First-principles data

HSE gives Y5Bi4Se(110) surface in I4/m (film 20.6 angstroms in thickness) (remark: doubtful: it includes the strain energy of another functional's geometry) a γ_surf of 0.81 J/m^2.
TASK predicts that PbLa2O4 in Cmcm has an average electron effective mass of 0.71 m0.
LDA predicts that Ti4Se5 in I4/m has a formation enthalpy of -1.17 eV/atom.
r²SCAN gives Na3LiPa2S6 in C2/m an average electron effective mass of 7.80 m0.
When unstrained SiO2 (phase not stated) is measured, the band gap is 9.0 eV (indirect). LDA predicts that orthorhombic tridymite (SiO2) in C2221 (-2% uniaxial strain along [100]) has a calculated band-gap energy of 5.46 eV.
r²SCAN predicts that Ca2NI in P6_3/mmc (at 600 kelvin) has a phonon frequency below which 50% of the heat is carried of 65 cm-1 and a phonon frequency below which 90% of the heat is carried of 203 cm-1.
r2SCAN+rVV10 predicts that Ca5Se4S(001) surface in Immm (terminated by a half layer of CaS, with CaSe beneath) has a surface relaxation Δz of the outer Ca atoms (relative to the slab center, outward positive) of -0.20 Å and a surface relaxation Δz of the outer S atoms (relative to the slab center, outward positive) of -0.09 Å.
r²SCAN gives LaYAl2O6 in Imm2 (9 GPa) a maximum first-shell bond length around lanthanum of 2.906 Å and a volumetric strain of -3.950 %.
r2SCAN+rVV10 predicts that C14H13N3OS in P-1 has an elastic stiffness C45 of -3.9 GPa, an elastic stiffness C46 of 0.2 GPa and an elastic stiffness C56 of 2.0 GPa.
r²SCAN gives ScTa4C4 in I4/m a formation enthalpy of -0.79 eV/atom.
r2SCAN+rVV10 predicts that YBiIrO5 in P-1 has a net spin moment of 0.00 Bohr magnetons per atom.
r²SCAN gives A15 V3Au a shear modulus G of 81 GPa.
r²SCAN predicts that CoRh2PtAl4 in R-3m has a minimum Co–Al interatomic distance of 2.49 Å, a minimum Rh–Al interatomic distance of 2.53 Å and a minimum Pt–Al interatomic distance of 2.61 Å.
r²SCAN gives La3Rh8Sn in R3m an electric field gradient V_zz at Sn of -2.02 ×10²¹ V/m² and a tin electric field gradient (EFG) asymmetry parameter of 0.00.
HSE predicts that Ba8Cr7ThF48 in R-3 (remark: the magnetic order is undecided) has a largest site-resolved magnetic moment of 1.62 Bohr magnetons, a volume magnetization μ_0M of 0.17 T and an energy by which FM order is favored over the best competing order of 0.0 meV per magnetic atom.
r2SCAN+U predicts that Co8O2(TeO6)(AsO4)2 in P2_1/c has an energy above the hull (EAH) of 0.0 meV atom⁻¹, a ρ of 5.49 g/cm^3 and a DFT+SOC formation energy of -1.373 eV/atom.
r²SCAN gives ScHfFe2 in P4/mmm a magnitude of e²qQ/h at the Hf site of 1159 MHz, a highest-frequency Hf NQR line of 243 MHz, an electric field gradient V_zz at Fe of -3.58 ×10²¹ V/m² and an iron electric field gradient (EFG) asymmetry parameter of 0.89.
r2SCAN+U, scaled to measurement gives Ca2AlO3Cl in P4/nmm a photoluminescence (PL) emission energy of divalent manganese from r2SCAN with a Hubbard U correction of 1.74 eV.
r²SCAN gives CeCo2Ge2 in I4/mmm a reflectance at a wavelength of 450 nm of 37 %, a reflectance at a wavelength of 550 nm of 41 %, a reflectance at a wavelength of 633 nm of 48 % and a reflectance at a wavelength of 650 nm of 49 %.
r2SCAN+rVV10 gives C10H13NOS in P-1 an energy above the hull (EAH) of 145 meV atom⁻¹, a cohesive energy (E_coh) of 4.69 eV/atom and a ρ of 1.34 g/cm^3.
r²SCAN predicts that TiTa2W8 in C2/m has a resistivity–mean free path product along the worst axis of 12.4 ×10⁻¹⁶ Ω m².
In experiments on C22H4F8O2 (P-1) at ambient pressure, the volume is 11.08 Å³/atom (296 K, diffraction). r2SCAN+D3(BJ) gives C22H4F8O2 in P-1 (at 6 GPa) a volume per atom of 8.7 Å³/atom.
r2SCAN+rVV10 gives LiAl(NH2)4 in P2_1/c an energy above the hull (EAH) of 0.0 meV atom⁻¹, a cohesive energy (E_coh) of 3.71 eV/atom and a ρ of 1.39 g/cm^3.
r²SCAN gives Ca3PdAu2Sn3 in P-62m an electric field gradient V_zz at Sn of 9.83 ×10²¹ V/m² and a tin electric field gradient (EFG) asymmetry parameter of 0.71.